Computed values

formula; space group; observed; method; remark; result
B1 SrO; -; shear modulus 58.7 GPa (300 K, Hill average of single-crystal elastic constants), Young's modulus 146.9 GPa (240 K, Hill average of single-crystal elastic constants), Poisson's ratio 0.235 (isotropic average of measured elastic constants), longitudinal speed of sound 5.817 km/s (rock salt, single crystal, 298 K, Hill average from single-crystal constants, ultrasonic pulse), transverse speed of sound 3.49 km/s (240 K, Hill average of single-crystal elastic constants), Debye temperature 437.8 K (rock salt, 298 K, from elastic constants, Hill average of single-crystal elastic constants, ultrasonic pulse); rev-vdW-DF2; -; "G_Hill 59.48 GPa; aggregate Young's modulus Y (VRH) 146.5 GPa; VRH Poisson's ratio 0.232; aggregate compressional wave velocity V_P 5.838 km s⁻¹; v_t (polycrystal) 3.451 km s⁻¹; θ_D^el 440.7 K"
Er2CF2; P-3m1; -; SevenNet-0 (machine-learned potential); doubtful: it relaxed to a cell whose proportions differ from the given one's by over 8%; "G_Hill 43.74 GPa; aggregate Young's modulus Y (VRH) 111.8 GPa; elastic stiffness c11 207.1 GPa; elastic stiffness c12 103.3 GPa; elastic stiffness c13 57.45 GPa; elastic stiffness c33 67.17 GPa"
Hf3TiB4; Pmm2; -; PET-OMAD-S (machine-learned potential); -; "G_Hill 137.3 GPa; aggregate Young's modulus Y (VRH) 326.6 GPa; VRH Poisson's ratio 0.189; aggregate compressional wave velocity V_P 5.788 km s⁻¹; v_t (polycrystal) 3.584 km s⁻¹; θ_D^el 511.6 K"
GaInAsSb; P4/mmm; -; PET-MAD-S 1.6 (machine-learned potential); -; "G_Hill 23.78 GPa; aggregate Young's modulus Y (VRH) 62.94 GPa; elastic stiffness c11 97.81 GPa; elastic stiffness c12 64.05 GPa; elastic stiffness c13 21.25 GPa; elastic stiffness c33 125.7 GPa"
Ta3Ti4Nb2; P-3m1; -; SevenNet-l3i5 (machine-learned potential); -; "G_Hill 13.30 GPa; aggregate Young's modulus Y (VRH) 38.70 GPa; elastic stiffness c11 155.2 GPa; elastic stiffness c12 129.1 GPa; elastic stiffness c13 143.3 GPa; elastic stiffness c33 165.1 GPa"
Sc7ZrSb4; I-42m; -; PET-OMAD-S (machine-learned potential); -; "G_Hill 38.41 GPa; aggregate Young's modulus Y (VRH) 98.56 GPa; Γ-point frequency of the computational cell's topmost phonon branch 284.2 cm-1; ΔE_mix vs. P4/nmm Sc2Sb and P4/nmm Zr2Sb -5.391 meV atom⁻¹; VRH Poisson's ratio 0.283; aggregate compressional wave velocity V_P 4.790 km s⁻¹"
Hf5Zn3; P4/mmm; -; MACE-MPA-0 (machine-learned potential); -; "G_Hill 44.00 GPa; aggregate Young's modulus Y (VRH) 116.8 GPa; elastic stiffness c11 166.0 GPa; elastic stiffness c12 71.15 GPa; elastic stiffness c13 105.3 GPa; elastic stiffness c33 120.3 GPa"
MgPd5; C2/m; -; EAM (force field); -; "G_Hill 31.92 GPa; aggregate Young's modulus Y (VRH) 89.64 GPa; VRH Poisson's ratio 0.404; aggregate compressional wave velocity V_P 4.471 km s⁻¹; v_t (polycrystal) 1.794 km s⁻¹; θ_D^el 242.5 K"